DFT results

| formula | space group | functional | volume by AFQMC [Å³ per atom] | correction by AFQMC to the volume [%] | observed |
|---|---|---|---|---|---|
| KNbF6 | Fm-3m | AFQMC on the volume (with the RPA's size correction) | 22.87 | -2.9 | KNbF6 (P-4c2): volume 16.85 Å³/atom (diffraction) |